Measurements on CsSb2S4 (P-1) find an optical gap of 2.05 eV (at an unstated temperature).
Q: What does HSE06 give for CsSb2S4 (space group P-1)?
A: The calculated minimum direct energy gap is 2.31 eV and the calculated electronic band gap E$_g$ with SOC included is 1.91 eV.

Task: estimate the HSE06 result for monoclinic FeBiCaO$_5$ (space group P2$_1$/c, no. 14).
Answer: calculated minimum direct energy gap 2.27 eV and calculated electronic band gap E$_g$ with SOC included 2.26 eV

Task: estimate the r2SCAN result for hexagonal WTiZnBa$_3$O$_9$ (space group P6$_3$mc, no. 186).
Answer: calculated minimum direct energy gap 3.37 eV and calculated electronic band gap E$_g$ with SOC included 3.28 eV

Q: What does r²SCAN0 give for orthorhombic HoK$_2$F$_5$ (space group Pnma, no. 62) (remark: 4f levels left out)?
A: The calculated minimum direct energy gap is 10.52 eV.

In experiments on TlInSe2 (I4/mcm), the smallest direct gap is 1.36 eV (TlSe type, single crystal, forbidden direct transition fit, optical absorption) and the band gap is 1.1 eV.
Q: What does GW (G0W0@r²SCAN) give for tetragonal thallium indium diselenide?
A: The calculated minimum direct energy gap is 1.55 eV, the spectral weight of the quasiparticle peak at the VBM is 0.77, the CBM quasiparticle weight Z is 0.81, the calculated electronic band gap E$_g$ with SOC included is 1.33 eV and the calculated minimum direct band gap with spin-orbit coupling is 1.33 eV.

Q: What does HSE06 give for orthorhombic ScSrPO (space group Pmc2$_1$, no. 26)?
A: The calculated minimum direct energy gap is 2.27 eV and the calculated electronic band gap E$_g$ with SOC included is 2.21 eV.

Task: estimate the HSE06 result for rhombohedral CdMgO$_2$ (space group R-3m, no. 166).
Answer: calculated minimum direct energy gap 3.42 eV

Task: estimate the HSE06 result for orthorhombic Pb$_5$Cu$_2$(CO$_3$)(SO$_4$)$_3$(OH)$_6$ (space group Pmn2$_1$, no. 31).
Answer: calculated minimum direct energy gap 4.38 eV and calculated electronic band gap E$_g$ with SOC included 4.29 eV